Laboratory data

## CsAlF4 (Pnma, Z = 12, diffraction)
Measured results
unit cell volume: 1254 Å³

## C7H6N4Zn (C2/c, Z = 4, 298 K, diffraction)
Measured results
unit cell volume: 872.6 Å³

## HgF (I4/mmm, 8 atoms per cell, diffraction)
Measured results
unit cell volume: 146 Å³

## SiS2 (Ibam, 12 atoms per cell, diffraction)
Measured results
unit cell volume: 299.6 Å³

## LiHg (Pm-3m, Z = 1, diffraction)
Measured results
unit cell volume: 35.74 Å³

## CeGa2 (AlB2 type, P6/mmm, 3 atoms per cell)
Measured results
unit cell volume: 70.14 Å³

## Ba2NaCu3S5 (C2/m, 44 atoms per cell, 293 K, diffraction)
Measured results
unit cell volume: 939.2 Å³

## HoNiC2 (Amm2, Z = 2, diffraction)
Measured results
unit cell volume: 95.24 Å³

## RbPrSe2 (R-3m, hexagonal axes, 12 atoms per cell, 153 K, X-ray diffraction)
Measured results
unit cell volume: 388.1 Å³

## TiH2 (fcc, Fm-3m, 12 atoms per cell, X-ray diffraction)
Measured results
unit cell volume: 88.6 Å³

## Sr (fcc, Fm-3m, 4 atoms per cell, 298 K)
Measured results
unit cell volume: 224.8 Å³

## ErNi2B2C (I4/mmm, 12 atoms per cell, 295 K, neutron diffraction)
Measured results
unit cell volume: 129.5 Å³

## Sr2Li3NbN4 (Pnnm, 40 atoms per cell, single crystal, 299 K, single-crystal X-ray diffraction)
Measured results
unit cell volume: 549.8 Å³

## CuGaO2 (delafossite, R-3m, hexagonal axes, 12 atoms per cell)
Measured results
unit cell volume: 131.5 Å³

## AgC5O4N2H5 (C2/c, Z = 8, 296 K, diffraction)
Measured results
unit cell volume: 1457 Å³

## LiPt (P-6m2, Z = 1, diffraction)
Measured results
unit cell volume: 27.24 Å³